Computed values

When YSc3Sb4 (Pm-3m) is calculated with DFT-PBEsol, the volume per atom is 25.6 A^3/atom.
When zinc phosphorus triselenide (P-31m, #162) is calculated with vdW-DF3-opt2, the volume per atom is 22.7 A^3/atom.
When Ta7B4C4 (Immm, #71) is calculated with r2SCAN+rVV10, the volume per atom is 10.7 A^3/atom.
We ran DFT-HSE06 on NbS2ICl (C2/m, #12) and found that its calculated direct gap Eg^dir is 2.21 eV.
We ran DFT-r2SCAN on Al2BP3 (I-4m2, #119) and found that its volume per atom is 17.4 A^3/atom.
When Ac3InN (Pm-3m) is calculated with DFT-PBEsol, the 300 K nanowire resistivity for a square cross section 8 nm on a side is 51.0 μΩ·cm.
When silver iron sulfide (I-42d, #122) is calculated with r2SCAN+rVV10, the crystal density is 4.63 g/cm³, the E_hull (compound itself excluded from the hull) is 7 meV/atom and the cohesive energy (E_coh) is 3.98 eV/atom. Experiment gives AgFeS2 (I-42d) a density of 4.53 g/cm³ (chalcopyrite).
We ran DFT-PBEsol on rhombohedral sodium azide and found that its lowest ω_opt(Γ) (< 0 if imaginary) is 126.6 cm-1, its ⟨ε∞⟩ is 2.347, its mean long-wavelength refractive index is 1.532 and its double refraction (ne − no) is 0.430. As measured, it has an electronic permittivity of 2.2, a refractive index of 1.52 (along c) and a size of the birefringence of 0.36 (at 589 nm).
When SnSi3 (P3m1) (+1% biaxial strain in the (0001) plane) is calculated with LAK, the strain energy is 2.673 meV/atom and the mean in-plane stress σ∥ (positive = tensile) is 1.774 GPa.
When antifluorite lithium selenide (Fm-3m, #225) (at 3 GPa) is calculated with r2SCAN+D4, the conduction-band effective mass is 0.36 m₀.
When LiMgGa3As4 (P-43m, #215) is calculated with HSE06+D3, the E_f is -0.51 eV/atom.
When CaW2B6 (Immm, #71) is calculated with DFT-r2SCAN, the crystal density is 8.39 g/cm³, the E_hull (compound itself excluded from the hull) is 42 meV/atom, the cohesive energy (E_coh) is 6.52 eV/atom and the density of states at the Fermi level is 0.29 per eV per atom.
We ran DFT-r2SCAN on ScBeSiP (P4/nmm, #129) and found that its volume per atom is 14.6 A^3/atom.
We ran r2SCAN+D3(BJ) on GaAlB2N4 (Cm, #8) (-3% biaxial strain in the (100) plane) and found that its hole effective mass mh* harmonically averaged over directions is 0.740 m₀, its strain energy is 30.82 meV/atom and its mean in-plane stress σ∥ (positive = tensile) is -20.65 GPa.
When tantalum phosphide (I41md, #109) (at 8 GPa) is calculated with DFT-PBE, the calculated band-gap energy is 0.00 eV. As measured, TaP (I41md) at ambient pressure has a band gap of 0 eV (metallic, no gap).
When GaAlP2 (R3m, #160) is calculated with DFT-PBEsol, the C33 is 171.0 GPa, the C44 is 43.36 GPa, the Poisson's ratio (Voigt–Reuss–Hill average) is 0.261, the empirically estimated Vickers hardness is 7.432 GPa, the longitudinal wave speed cL in a polycrystal is 6.838 km/s and the shear sound speed (polycrystalline) is 3.890 km/s.
When ScAuGe (P63mc, #186) (-1% biaxial strain in the (0001) plane) is calculated with DFT-PBEsol (remark: doubtful), the density of states within about 0.2 eV of the Fermi energy is 0.180 states/eV per atom.
We ran DFT-PBE on Sc2Ru3Co3C2 (P-4m2, #115) and found that its lowest ω_opt(Γ) (< 0 if imaginary) is 115.4 cm-1.
When rock-salt rubidium hydride is calculated with DFT-HSE06, the calculated direct gap Eg^dir is 3.90 eV. As measured, it has an optical gap of 4.91 eV (at an unstated temperature, by optical transmission).
When TaGa3 (I4/mmm, #139) is calculated with DFT-r2SCAN (remark: doubtful), the average Fermi velocity is 3.872 10⁵ m/s.
When c-boron arsenide (+2.25% biaxial strain in the (001) plane) is calculated with DFT-PBE, the volume per atom is 14.5 A^3/atom. When unstrained BAs (F-43m) is measured, the volume is 13.63 Å³/atom (diffraction).
We ran r2SCAN+rVV10 on La3Pt3Bi4 (I-43d, #220) and found that its crystal density is 11.60 g/cm³, its E_hull (compound itself excluded from the hull) is 7 meV/atom, its cohesive energy (E_coh) is 5.15 eV/atom and its density of states at the Fermi level is 0.76 per eV per atom.
We ran DFT-HSE06 on NaZnP (P-6m2, #187) and found that its calculated direct gap Eg^dir is 1.59 eV, its crystal density is 3.14 g/cm³ and its E_hull (compound itself excluded from the hull) is 37 meV/atom.
When CaGe (Cmcm, #63) is calculated with PBEsol+SOC, the calculated band-gap energy is 0.00 eV.
We ran Stillinger-Weber (force field) on cadmium telluride and found that its volume per atom is 34.4 A^3/atom. Measurements on CdTe (F-43m) find a volume of 34.01 Å³/atom (diffraction).
We ran PBEsol on Al2O3: α-Al2O3 with 1 Cl and 1 N added, and 3 O removed, structure d8ab6c and found that its E − E_start is 0.15 eV.
When GeSiO4 (Cmmm, #65) is calculated with rigid-ion Morse (force field), the volume per atom is 8.9 A^3/atom.
When B7Se2 (C2/m, #12) is calculated with r2SCAN+rVV10, the net magnetic moment μ is 0.00 μB per atom.
When zinc-blende ZnS (+1% uniaxial strain along [110]) is calculated with PBE+D3, the conduction-band effective mass is 0.18 m₀. Experiment gives unstrained ZnS (zincblende, F-43m) an electron mass of 0.34 m_e (average mass at zone centre).
We ran DFT-r2SCAN on orthorhombic RbH2AsO4 and found that its E_f is -1.47 eV/atom.
We ran DFT-r2SCAN on Cs3GaWO6 (P1, #1) and found that its calculated band-gap energy is 4.04 eV.
When SrMn2As2 (P-3m1) is calculated with DFT-PBEsol (remark: not the ground state), the density of states within about 0.4 eV of the Fermi energy is 0.814 states/eV per atom, the near-EF spin polarization is -7.94 % and the maximum atom-resolved spin moment is 2.368 Bohr magnetons. In the lab, SrMn2As2 (trigonal CaAl2Si2-type, P-3m1) shows an ordered moment of 3.6 μB (for Mn, neutron diffraction).